ZnK4PAs [#160] / PBE / shear modulus (VRH average) 7.92 GPa / Young's modulus (Voigt–Reuss–Hill average) 20.39 GPa / elastic stiffness constant C11 29.17 GPa / elastic stiffness constant C12 9.34 GPa / elastic stiffness constant C13 6.75 GPa
cubic BP, -1% uniaxial strain parallel to [111] / PBEsol / shear modulus (VRH average) 165.9 GPa / Young's modulus (Voigt–Reuss–Hill average) 378.0 GPa / strain energy per atom 1.732 meV/atom / uniaxial stress (+ tensile, − compressive) -4.217 GPa / Poisson's ratio ν_H in the Hill approximation 0.140 [experiment: unstrained BP (F-43m): shear modulus = 136 GPa, Young's modulus = 362 GPa (polycrystal, nanoindentation), Poisson's ratio = 0.15 (polycrystal, derived from nanoindentation modulus and X-ray bulk modulus)]
Ru3LaB2 [#191] / PET-OMAD-S (machine-learned potential) / shear modulus (VRH average) 79.16 GPa / Young's modulus (Voigt–Reuss–Hill average) 211.2 GPa / elastic stiffness constant C11 312.0 GPa / elastic stiffness constant C12 188.6 GPa / elastic stiffness constant C13 133.7 GPa / elastic stiffness constant C33 371.6 GPa
CsCl-type CsI [Pm-3m] / PBE / shear modulus (VRH average) 7.99 GPa / Young's modulus (Voigt–Reuss–Hill average) 20.27 GPa / elastic stiffness constant C11 27.67 GPa / elastic stiffness constant C12 8.02 GPa / elastic stiffness constant C44 6.96 GPa / Poisson's ratio ν_H in the Hill approximation 0.268 [experiment: shear modulus = 7.3 GPa (CsCl type), Young's modulus = 18 GPa, C11 = 24.5 GPa (single crystal, 293 K, ultrasonic), C12 = 7.93 GPa (single crystal, 4.2 K), C44 = 6.29 GPa (CsCl type, single crystal, 298 K), Poisson's ratio = 0.258 (CsCl type, 298 K, Hill average of measured single-crystal constants, ultrasonic pulse)]
rock-salt RbH [#225] / PBE / shear modulus (VRH average) 8.54 GPa / Young's modulus (Voigt–Reuss–Hill average) 20.49 GPa / elastic stiffness constant C11 24.09 GPa / elastic stiffness constant C12 5.02 GPa / elastic stiffness constant C44 7.94 GPa / ω_max(Γ) of the simulation cell 563.1 cm⁻¹
Ca2PBr [R-3m] / PET-OMat-S (machine-learned potential) / shear modulus (VRH average) 20.68 GPa / Young's modulus (Voigt–Reuss–Hill average) 51.46 GPa / elastic stiffness constant C11 71.93 GPa / elastic stiffness constant C12 20.95 GPa / elastic stiffness constant C13 16.63 GPa / elastic stiffness constant C33 53.53 GPa
Pb2SnS3 [I4/mmm] / PBEsol / shear modulus (VRH average) 32.57 GPa / Young's modulus (Voigt–Reuss–Hill average) 82.67 GPa / elastic stiffness constant C11 101.2 GPa / elastic stiffness constant C12 62.11 GPa / elastic stiffness constant C13 15.36 GPa / elastic stiffness constant C33 149.6 GPa
Ga3NAs2 [#119] / PBEsol / shear modulus (VRH average) 47.83 GPa / Young's modulus (Voigt–Reuss–Hill average) 122.0 GPa / elastic stiffness constant C11 162.4 GPa / elastic stiffness constant C12 48.87 GPa / elastic stiffness constant C13 66.22 GPa / elastic stiffness constant C33 127.3 GPa